Calculated properties

DFT-PBEsol gives alpha-MgH2 (space group P42/mnm) (at 1.5 GPa) a min. optical phonon freq. at Γ (imag. as negative) of 185.2 cm-1, an isobaric heat capacity C$_p$ at T = 300 K of 35.76 J/(mol K) and an entropy S at T = 298.15 K of 32.46 J/(mol K). When MgH2 (P42/mnm) at ambient pressure is measured, the heat capacity is 35.4 J/(mol K) (298.15 K, evaluated compilation) and the standard entropy is 31 J/(mol K) (298 K).

DFT (r2SCAN) gives TaAl (space group No. 11) a min. optical phonon freq. at Γ (imag. as negative) of 121.2 cm-1, a mean coefficient of linear thermal expansion at T = 300 K of 6.899 ppm/K, a Grüneisen parameter at 300 K of 1.482, an isobaric heat capacity C$_p$ at T = 300 K of 46.22 J/(mol K) and an entropy S at T = 298.15 K of 57.72 J/(mol K). As measured, TaAl (phase not stated) has a linear thermal expansion coefficient of 11.43 10⁻⁶/K.

PET-OMAD-S (machine-learned potential) predicts that ordered W$_{0.5}$Mo$_{0.5}$Ru (space group No. 123) has a min. optical phonon freq. at Γ (imag. as negative) of 110.2 cm-1, a mean coefficient of linear thermal expansion at T = 300 K of 8.701 ppm/K, a Grüneisen parameter at 300 K of 2.876, an isobaric heat capacity C$_p$ at T = 300 K of 48.64 J/(mol K) and an entropy S at T = 298.15 K of 70.18 J/(mol K).

DFT-PBEsol predicts that nickel diphosphide (NiP2) (space group No. 58) has a min. optical phonon freq. at Γ (imag. as negative) of 163.1 cm-1, a mean coefficient of linear thermal expansion at T = 300 K of 7.045 ppm/K, a Grüneisen parameter at 300 K of 1.294, an isobaric heat capacity C$_p$ at T = 300 K of 63.39 J/(mol K) and an entropy S at T = 298.15 K of 59.16 J/(mol K). In the lab, NiP2 (C2/c) shows a standard entropy of 73.3 J/(mol K) (298 K). In the lab, NiP2 (cubic pyrite type, Pa-3) shows a heat capacity of 66.96 J/(mol K) (ceramic, 303.64 K, calorimetry with 4He cooling).

DFT-PBEsol predicts that TaPtSi (space group Pnma) has a min. optical phonon freq. at Γ (imag. as negative) of 59.36 cm-1, a mean coefficient of linear thermal expansion at T = 300 K of 7.942 ppm/K, a Grüneisen parameter at 300 K of 2.272, an isobaric heat capacity C$_p$ at T = 300 K of 70.02 J/(mol K) and an entropy S at T = 298.15 K of 98.37 J/(mol K).

DFT-PBEsol predicts that diyttrium triselenide (Y2Se3) (space group No. 12) has a min. optical phonon freq. at Γ (imag. as negative) of 74.92 cm-1, a mean coefficient of linear thermal expansion at T = 300 K of 10.33 ppm/K, a Grüneisen parameter at 300 K of 0.947, an isobaric heat capacity C$_p$ at T = 300 K of 120.80 J/(mol K) and an entropy S at T = 298.15 K of 187.85 J/(mol K).

DFT-PBEsol predicts that strontium monoselenide (SrSe) (space group No. 194) has a min. optical phonon freq. at Γ (imag. as negative) of 79.59 cm-1, a mean coefficient of linear thermal expansion at T = 300 K of 14.31 ppm/K, a CTE perpendicular to c at 300 K of 14.26 ppm/K, a linear thermal expansion coefficient parallel to the c axis at 300 K of 14.39 ppm/K, a Grüneisen parameter at 300 K of 1.420 and an isobaric heat capacity C$_p$ at T = 300 K of 49.46 J/(mol K).

DFT-PBEsol predicts that PdNiIn$_2$ (space group No. 225) has a min. optical phonon freq. at Γ (imag. as negative) of 97.49 cm-1, a mean coefficient of linear thermal expansion at T = 300 K of 18.67 ppm/K, a Grüneisen parameter at 300 K of 3.048, an isobaric heat capacity C$_p$ at T = 300 K of 103.12 J/(mol K) and an entropy S at T = 298.15 K of 172.12 J/(mol K).

PET-OMAD-S (machine-learned potential) gives BeCdSi$_2$As$_4$ (space group No. 82) a min. optical phonon freq. at Γ (imag. as negative) of 71.22 cm-1, a mean coefficient of linear thermal expansion at T = 300 K of 4.984 ppm/K, a Grüneisen parameter at 300 K of 0.621, an isobaric heat capacity C$_p$ at T = 300 K of 174.88 J/(mol K) and an entropy S at T = 298.15 K of 226.80 J/(mol K).

PET-OMAD-S (machine-learned potential) predicts that magnesium wolframate (MgWO4) (space group No. 63) has a min. optical phonon freq. at Γ (imag. as negative) of 80.81 cm-1, a mean coefficient of linear thermal expansion at T = 300 K of 14.85 ppm/K, a Grüneisen parameter at 300 K of 1.032, an isobaric heat capacity C$_p$ at T = 300 K of 111.96 J/(mol K) and an entropy S at T = 298.15 K of 118.50 J/(mol K). Measurements on MgWO4 (P2/c) find a linear thermal expansion coefficient of 8.26 10⁻⁶/K (along b, 303 to 873 K, high-temperature powder XRD) and a heat capacity of 109.89 J/(mol K) (298 K). Measurements on MgWO4 (monoclinic, P2/c) find a standard entropy of 101.2 J/(mol K) (298 K).

DFT-PBEsol gives CoIn$_2$ (space group No. 123) a min. optical phonon freq. at Γ (imag. as negative) of 80.05 cm-1, a mean coefficient of linear thermal expansion at T = 300 K of 11.65 ppm/K, a CTE perpendicular to c at 300 K of 15.10 ppm/K, a linear thermal expansion coefficient parallel to the c axis at 300 K of 4.750 ppm/K, a Grüneisen parameter at 300 K of 1.663 and an isobaric heat capacity C$_p$ at T = 300 K of 74.40 J/(mol K).

DFT (r2SCAN) predicts that ScYN$_2$ (space group No. 129) has a min. optical phonon freq. at Γ (imag. as negative) of 137.2 cm-1, a mean coefficient of linear thermal expansion at T = 300 K of 8.814 ppm/K, a CTE perpendicular to c at 300 K of 8.464 ppm/K, a linear thermal expansion coefficient parallel to the c axis at 300 K of 9.515 ppm/K, a Grüneisen parameter at 300 K of 1.912 and an isobaric heat capacity C$_p$ at T = 300 K of 81.08 J/(mol K).